DFT results

SrPdSn<sub>4</sub> (space group Cmcm, orthorhombic) by DFT-r2SCAN → main component V<sub>zz</sub> of the EFG tensor at Sr -1.51 ×10²¹ V/m², Sr quadrupolar asymmetry parameter η<sub>Q</sub> 0.42, Sr quadrupolar coupling constant C<sub>Q</sub> (absolute value) 11.1 MHz, maximum strontium nuclear quadrupole resonance (NQR) frequency 1.82 MHz, main component V<sub>zz</sub> of the EFG tensor at Pd 1.42 ×10²¹ V/m², Pd quadrupolar asymmetry parameter η<sub>Q</sub> 0.08
LaNiIr (space group C2/m, monoclinic) by DFT-r2SCAN → avg. Im ε<sub>inter</sub> for λ from 800 to 2500 nm 41
LuNiSn<sub>4</sub> (space group Cmmm, orthorhombic) by DFT-r2SCAN → color coordinate L* 82, color coordinate a* 1, b* coordinate in CIELAB colour space 3, CIELAB chroma C* 3
Ba<sub>2</sub>CeZnSe<sub>5</sub> (space group Cmc2<sub>1</sub>, orthorhombic) by DFT-HSE06 → theoretical smallest direct band-gap energy E<sub>g</sub>,dir 1.72 eV, theoretical energy gap including spin-orbit interaction 1.31 eV, theoretical direct band gap with SOC 1.57 eV
Cs<sub>2</sub>Li<sub>4</sub>AsSb (space group Pmm2, orthorhombic), Pt replacing Li (Pt<sub>Li</sub>) (next to 1 As, 3 Li and 2 Sb), 1 of 16 replaced by DFT-HSE06 → theoretical electronic gap between occupied and empty levels 0.304 eV, highest spin moment of any atom 0.292 μ_B
diantimony triselenide (Sb<sub>2</sub>Se<sub>3</sub>) (space group Fdd2, orthorhombic) by r2SCAN with spin–orbit coupling (remark: The undoped crystal's own electrons and holes change the coefficient by 10 μV/K or more up to 10¹⁸ per cm³ at 300 K, up to 10¹⁹ at 600 K and up to 10²⁰ at 900 K, and the second set's often at heavier doping and lower temperature too. Those values, of which some even have their sign reversed, hang on the gap, and on giving electrons and holes the same relaxation time. r2SCAN usually makes a gap too narrow. HSE06 gives these bands a gap of 0.39 eV) → undoped electrical conductivity over relaxation time along the a axis at 300 K 0.011 ×10¹⁸ per Ω m s, undoped electrical conductivity over relaxation time along the a axis at 600 K 0.28 ×10¹⁸ per Ω m s, undoped electrical conductivity over relaxation time along the a axis at 900 K 1.5 ×10¹⁸ per Ω m s, intrinsic electrical conductivity in the b direction divided by the relaxation time at 300 K 0.094 ×10¹⁸ per Ω m s, intrinsic electrical conductivity in the b direction divided by the relaxation time at 600 K 1.7 ×10¹⁸ per Ω m s, intrinsic electrical conductivity in the b direction divided by the relaxation time at 900 K 6.3 ×10¹⁸ per Ω m s
gamma-TeO2 (space group P212121), (001) surface, ending in O over Te by DFT-r2SCAN → mean in-plane tensile surface stress 0.6 N/m
tetragonal BaTiO3 (space group P4mm), Cl on O's site, site 1b at 0.5 0.5 0.04 by DFT-HSE06 (remark: further charges may be stable; By its imaginary polar vibration the perfect crystal would distort at 0 K, and these numbers are for the undistorted form) → transition level ε(0/+) measured from the VBM 3.13 eV, transition level ε(0/+) measured down from the CBM 0.22 eV
K2AsSe3 (space group C2/m) by r2SCAN+rVV10 → formation enthalpy -0.85 eV per atom
SrZnOSe (space group Cmc2<sub>1</sub>, orthorhombic) by DFT-r2SCAN (remark: signs depend on the cell's orientation) → NLO coefficient d33 2.85 pm/V, NLO coefficient d31 -2.08 pm/V, NLO coefficient d32 -0.23 pm/V
cubic sodium tetraselenoantimonate (space group I-43m, cubic), at 6 GPa by DFT (LDA) → volume per atom 21.0 Å³ per atom; vs lab value: Na3SbSe4 (I-43m) at ambient pressure: volume = 26.38 Å³/atom (diffraction)
Ba<sub>6</sub>MgIn<sub>5</sub> (space group Cmmm, orthorhombic) by DFT-r2SCAN → volume scaling exponent of the magnetic moment 3.04, bulk modulus B 22.4 GPa
BaPd<sub>2</sub>Zn<sub>2</sub> (space group Fmmm, orthorhombic) by DFT-r2SCAN → volume per atom 20.9 Å³ per atom
SrRuCoO<sub>6</sub> (space group P312, trigonal), neutral H in an interstitial position (H<sub>i</sub>), periodic cell with 27 atoms by PBEsol+DMFT → maximum long-time d-shell magnetic moment in the paramagnetic phase 1.406 μ_B, maximum instantaneous local moment of a d shell 2.060 μ_B
BaYAgSSe<sub>2</sub> (space group Cmcm, orthorhombic) by DFT-PBEsol → theoretical E<sub>g</sub> 1.19 eV
La<sub>2</sub>AuGa<sub>2</sub> (space group C2/m, monoclinic) by DFT-r2SCAN → number of 5d electrons per lanthanum atom in filled states 2.0, centroid of the occupied La 5d PDOS (E<sub>F</sub> = 0) -1.99 eV, number of 4f electrons per lanthanum atom in filled states 0.2, centroid of the occupied La 4f PDOS (E<sub>F</sub> = 0) -1.39 eV, number of 5d electrons per gold atom in filled states 9.5, centroid of the occupied Au 5d PDOS (E<sub>F</sub> = 0) -4.88 eV
TiRhSi (space group Pnma, orthorhombic) by DFT-r2SCAN → largest atom-resolved magnetic moment 0.05 μ_B, magnetic polarization J 0.02 T, absolute spin polarisation at the Fermi level 0.00 %
Cs<sub>3</sub>NaNp<sub>2</sub>Se<sub>6</sub> (space group C2/m, monoclinic) by r2SCAN+rVV10 → unsigned on-site spin magnetic moment (Np, w/ SOC) 2.89 μ_B
Sr<sub>2</sub>Pt<sub>4</sub>BiSb<sub>3</sub> (space group P-4m2, tetragonal) by DFT-r2SCAN → calculated density 10.6 g/cm3
ZrS2 on MoSSe by HSE06 with r2SCAN's spin-orbit shift → theoretical band gap E<sub>g</sub> of the bottom layer 1.94 eV, theoretical band gap E<sub>g</sub> of the top layer 1.98 eV
amorphous La59Ta31Zr5Te5 oxide by r2SCAN+rVV10 (remark: a learned potential made the glass; this method failed its lab check; its conductivities tend to be low) → AF thermal conductivity at 600 K 0.781 W m⁻¹ K⁻¹
Pu3Ga (space group Pm-3m) by DFT-r2SCAN → Im ε<sub>inter</sub> at ħω = 3 eV 14, Im ε<sub>inter</sub> at ħω = 5 eV 8.0
Y<sub>2</sub>Mn<sub>5</sub>Co<sub>12</sub> (space group R-3m, rhombohedral) by DFT-r2SCAN → total magnetic moment per atom 1.90 μB per atom
TlHBr (space group Immm, orthorhombic) by DFT-HSE06 → theoretical smallest direct band-gap energy E<sub>g</sub>,dir 3.28 eV, theoretical energy gap including spin-orbit interaction 2.95 eV, theoretical direct band gap with SOC 3.08 eV
Y<sub>2</sub>BiO<sub>2</sub>(001) on top of SrTiO<sub>3</sub>(100) by r2SCAN+rVV10 (remark: this method failed a lab check: work of separation) → interface separation energy 3.01 J/m^2
RhSbS<sub>3</sub> (space group Pnma, orthorhombic), antisite S on the Sb sublattice (S<sub>Sb</sub>), at the defect's most favorable μ limit by r2SCAN with HSE06 band edges → formation energy at the VBM for charge state +1 1.44 eV, formation energy at the VBM for charge state 0 1.92 eV, formation energy at the VBM for charge state -1 1.95 eV
Pr<sub>2</sub>Th<sub>3</sub> (space group R-3m, rhombohedral) by r2SCAN, for the best-conducting or the mean polarisation → lowest plasmon energy for the most conductive or the average polarisation 11.75 eV
Au<sub>3</sub>Ag<sub>3</sub>Sn<sub>2</sub> (space group P-6m2, hexagonal), in the unit cell of Ni<sub>3</sub>Ag<sub>3</sub>Sn<sub>2</sub> by WC → average DOS within approximately ±0.2 eV of the Fermi level 0.230 states/eV per atom
NbV<sub>2</sub>Sn (space group Ama2, orthorhombic) by DFT-r2SCAN → unsigned on-site spin magnetic moment (Nb, w/ SOC) 0.19 μ_B, total spin magnetic moment with spin-orbit coupling 1.03 μB per formula unit
Pd<sub>4</sub>Se(100) on top of SrBiO<sub>3</sub>(011) by r2SCAN+rVV10 → shortest nearest-neighbor distance across the interface 2.02 angstrom, interfacial dipole energy 1.26 eV
CaPdAsO<sub>6</sub> (space group P312, trigonal) by DFT-HSE06 → theoretical energy gap for one spin direction 3.73 eV
SrNiIn3 (space group I4mm) by DFT-r2SCAN → elastic stiffness C11 97.0 GPa, elastic stiffness C12 20.2 GPa, elastic stiffness C13 51.0 GPa, elastic stiffness C33 81.6 GPa, elastic stiffness C44 24.3 GPa, elastic stiffness C66 25.5 GPa